Simulation summary

Calculations on PRbZn (space group P-6m2, No. 187) with r2SCAN0+SOC yield a volume per atom of 26 Å^3/atom.

Calculations on Fe17H3Sm2 (space group R-3m, No. 166) with r2SCAN yield a volume per atom of 12 Å^3/atom.

With r2SCAN, we obtain for CuNiV2 (space group P21/m, No. 11) a volume per atom of 12 Å^3/atom.

With r2SCAN, we obtain for betaII-Li3O4V a volume per atom of 10 Å^3/atom. When it is measured, the volume is 10.65 Å³/atom (diffraction).

With r2SCAN, we obtain for Ag2La2Pt15 (space group R-3m, No. 166) a volume per atom of 18 Å^3/atom.

With r2SCAN, we obtain for As2Ge2TiZr (space group P4mm, No. 99) a volume per atom of 18 Å^3/atom.

With PBEsol, we obtain for AsRhSe (space group P213, No. 198) (+1.5% biaxial strain in the (111) plane) a volume per atom of 18 Å^3/atom.

Calculations on In5Si (space group P2/m, No. 10) with r2SCAN yield a volume per atom of 25 Å^3/atom.